Simulation summary

La<sub>2</sub>Ag<sub>4</sub>In<sub>5</sub> in Immm was studied in r2SCAN, where its resistivity × MFP, worst axis equals 33.2 ×10⁻¹⁶ Ω m².

NiOsTe<sub>4</sub> in P2<sub>1</sub>/c was studied in PBEsol, where its enthalpy of formation equals -0.12 eV atom⁻¹.

Within r2SCAN, a-Ni<sub>59</sub>P<sub>18</sub>Fe<sub>17</sub>Co<sub>6</sub> (remark: a learned potential made the glass) is found to have a mass density of 7.989 g/cm³, a mean coordination number ⟨r⟩ of 12.035, a mean nearest-neighbour bond distance of 2.489 angstrom and a per-atom formation energy of -0.189 eV atom⁻¹.

Within r2SCAN+rVV10, Th2Ge in I4/mcm is found to have an interfacial adhesion work with MgO(001) computed using r2SCAN+rVV10 of 0.98 J m⁻², a γ<sub>int</sub> with MgO(001) (r2SCAN+rVV10) of 1.99 J m⁻² and a r2SCAN+rVV10 wetting ratio with MgO(001) of 0.29.

Nb2Ge in I4/mcm was studied in r2SCAN, where its plasma frequency ω<sub>p</sub> equals 3.30 eV, its v<sub>F</sub>,rms equals 3.32 ×10⁵ m/s, its ρλ equals 16.8 ×10⁻¹⁶ Ω m², its smallest intraband plasma frequency equals 2.99 eV, its maximum plasma frequency equals 3.84 eV and its ρλ product along the best axis equals 13.0 ×10⁻¹⁶ Ω m².

the Fd-3m Si(110)/F-43m GaP(110) heterojunction was studied in r2SCAN+rVV10 with dielectric-dependent hybrid r2SCAN band edges, where its valence band offset of Si with respect to GaP equals 0.45 eV. Experiment gives the interface of Si with GaP a valence band offset of 0.8 eV (in size, (110) face, amorphous or crystalline Si on GaP(110), photoemission).

Within r2SCAN, Cu2MgSiS3Te in Cm is found to have a minimum optical phonon frequency ω<sub>min</sub> at the Γ point (imaginary modes negative) of 66.90 1/cm.

Within r2SCAN, Sc<sub>2</sub>OS in R3m is found to have an average volume per atom of 14.3 A^3/atom.

Within r2SCAN, LaAg<sub>2</sub>O<sub>4</sub> in C2/c (600 K) is found to have a cubic anharmonicity of the forces at classical thermal amplitudes as a percentage of the harmonic term of 26, a percentage share of four-phonon interactions in the scattering of heat-conducting phonons of 8 and a percentage contribution of tunneling to thermal conductivity of 8.

Sr<sub>4</sub>PtAsO in I4mm was studied in r2SCAN+rVV10, where its electric field gradient V<sub>zz</sub> at As equals -3.80 ×10²¹ V/m², its As-site field-gradient asymmetry parameter equals 0.00, its abs(C<sub>Q</sub>) for As equals 28.6 MHz, its highest zero-field quadrupole resonance frequency of the As nuclei equals 14.3 MHz, its electric field gradient V<sub>zz</sub> at O equals 3.99 ×10²¹ V/m² and its O-site field-gradient asymmetry parameter equals 0.00.

Within r2SCAN, Y10Ge3As3 in P-62m is found to have an electric field gradient V<sub>zz</sub> at Ge of 6.35 ×10²¹ V/m², a Ge-site field-gradient asymmetry parameter of 0.01, an abs(C<sub>Q</sub>) for Ge of 30.1 MHz, a highest zero-field quadrupole resonance frequency of the Ge nuclei of 5.02 MHz, an electric field gradient V<sub>zz</sub> at As of 5.38 ×10²¹ V/m² and an As-site field-gradient asymmetry parameter of 0.26.

Substitutional arsenic on the phosphorus site (As<sub>P</sub>) (site 5 of 8) in ordered In<sub>0.875</sub>Ga<sub>0.125</sub>P in Cm (1-in-16 replacement) was studied in PBEsol, where its calculated widest DOS gap near the Fermi level E<sub>F</sub> equals 0.520 eV and its calculated occupied-unoccupied gap equals 0.520 eV.

Within r2SCAN, Sc<sub>6</sub>Pt<sub>5</sub>Ge in P2/m is found to have an average volume of scandium atoms by Bader partitioning of 10.3 Å³, an average volume of platinum atoms by Bader partitioning of 25.9 Å³ and an average volume of germanium atoms by Bader partitioning of 22.9 Å³.

Within HSE06, CaMnF5 in C2/c is found to have an optical permittivity ε<sub>opt</sub> of 2.16, a real part of the refractive index of 1.47, an optical anisotropy Δn of 0.058, a normal-incidence reflectance below the band gap of 0.036 and a high-frequency polarizability α<sub>∞</sub> of 6.76 Å³ per formula unit.

ScZn<sub>2</sub>NiB in P4/mmm was studied in HSE06, where its calculated bandgap equals 0.00 eV.

V<sub>3</sub>Au<sub>2</sub> in I4/mmm was studied in r2SCAN, where its D(E<sub>F</sub>) equals 0.68 per eV per atom.

RbEuZnS<sub>3</sub> in Cmcm was studied in HSE06, where its calculated bandgap equals 1.04 eV.

As substituting for Ge in BaIn4Ge2 in P42/mnm (1 in 8) was studied in PBEsol, where its density of electronic states g(E) within roughly 0.4 eV on either side of the Fermi level equals 0.470 states/eV per atom.

CaUMo4O16 in P2/c was studied in r2SCAN, where its elastic stiffness constant C<sub>44</sub> equals 55.2 GPa, its elastic stiffness constant C<sub>55</sub> equals 31.0 GPa, its elastic stiffness constant C<sub>66</sub> equals 14.0 GPa, its elastic stiffness constant C<sub>15</sub> equals -0.2 GPa, its elastic stiffness constant C<sub>25</sub> equals -2.3 GPa and its elastic stiffness constant C<sub>35</sub> equals 5.5 GPa.

Within HSE06, RbMnO<sub>4</sub> in Pnma is found to have a calculated widest DOS gap near the Fermi level E<sub>F</sub> of 3.585 eV and a calculated occupied-unoccupied gap of 3.585 eV.

NiSb<sub>3</sub>(PO<sub>4</sub>)<sub>6</sub> in R3 was studied in r2SCAN+U, where its width of the fully spin-polarized energy window below the VBM equals 0.00 eV and its opposite-spin conduction band edge above the CBM equals 2.69 eV.

Within r2SCAN, ordered Ba<sub>0.5</sub>Sr<sub>0.5</sub>ZnF<sub>4</sub> in I-4 is found to have a 1D u<sub>rms</sub>(Ba) at 0 K of 0.039 angstrom, a 1D u<sub>rms</sub>(Sr) at 0 K of 0.042 angstrom, a 1D u<sub>rms</sub>(Zn) at 0 K of 0.048 angstrom and a 1D u<sub>rms</sub>(F) at 0 K of 0.073 angstrom.

Zr2PdSi2 in Immm was studied in r2SCAN, where its minimum optical phonon frequency ω<sub>min</sub> at the Γ point (imaginary modes negative) equals 137.2 1/cm.

N<sub>2</sub>O in Pnma ([001], [100] shear strain component = +2.25%) was studied in rev-vdW-DF2, where its total energy per atom referenced to zero strain equals 0.103 meV/atom and its shearing stress equals 0.091 GPa.

Within HSE06, substitutional samarium on the uranium site (Sm<sub>U</sub>) in K<sub>2</sub>UO<sub>4</sub> in I4/mmm (remark: 4f levels left out) is found to have a (0/1−) level relative to the valence band maximum of 1.20 eV, a (0/1−) level's depth below the conduction band minimum of 2.72 eV, a (1−/2−) level relative to the valence band maximum of 1.95 eV, a (1−/2−) level's depth below the conduction band minimum of 1.97 eV, a (2−/3−) level relative to the valence band maximum of 3.12 eV and a (2−/3−) level's depth below the conduction band minimum of 0.80 eV.

Within HSE06, substitutional zirconium on the lanthanum site (Zr<sub>La</sub>) in La<sub>2</sub>WO<sub>6</sub> in Pmn2<sub>1</sub> (at (0, 0.04, 0), Wyckoff 2a) (remark: further charges may be stable) is found to have a (1+/0) level relative to the valence band maximum of 3.65 eV and a (1+/0) level's depth below the conduction band minimum of 0.69 eV.

AlAs in P4<sub>2</sub>/mnm (-1.2% uniaxial strain parallel to [110]) was studied in r2SCAN (remark: without LO-TO splitting), where its highest-frequency Γ mode without LO–TO splitting equals 381 1/cm. When unstrained AlAs (zinc blende, F-43m) is measured, the highest zone-centre phonon is 363 cm⁻¹ (Raman).

Within r2SCAN+rVV10 shifted to the HSE06 gap, Sr<sub>2</sub>CaPbS<sub>4</sub> in P2/m is found to have a lowest photon energy with direct absorption coefficient α<sub>dir</sub> ≥ 1 μm⁻¹ of 3.40 eV, a calculated absorption onset energy minus bandgap of 0.33 eV, a lowest photon energy with direct absorption coefficient α<sub>dir</sub> ≥ 10 μm⁻¹ of 3.98 eV, a direct optical absorption coefficient α at λ = 589 nm of 0.00 per μm and a photovoltaic efficiency limit of a 0.5 μm film from direct optical transitions of 1.6 %.

Within PBEsol, BaSr2CaTe4 in Cmmm is found to have a minimum optical phonon frequency ω<sub>min</sub> at the Γ point (imaginary modes negative) of 46.30 1/cm, an orientationally averaged electronic relative permittivity ε<sub>r</sub>,∞ of 6.465 and an isotropically averaged refractive index n(λ → ∞) of 2.543.

MgZr<sub>2</sub>In<sub>5</sub> in Pbam was studied in r2SCAN, where its net spin moment equals 0.00 μB per atom.

Ba<sub>6</sub>Bi<sub>3</sub>N<sub>2</sub> in I4/mmm (-1% uniaxial strain parallel to [110]) was studied in r2SCAN, where its average volume per atom equals 37.6 A^3/atom.

Within r2SCAN+SOC, holes in the valence band of PbBAsO<sub>5</sub> in P3<sub>1</sub> is found to have a Seebeck coefficient α for a doping density of 1e+18/cm³ at 600 K of 734 μV/K, a Seebeck coefficient α for a doping density of 1e+19/cm³ at 600 K of 535 μV/K, a Seebeck coefficient α for a doping density of 1e+20/cm³ at 600 K of 337 μV/K and a Seebeck coefficient α for a doping density of 1e+21/cm³ at 600 K of 138 μV/K.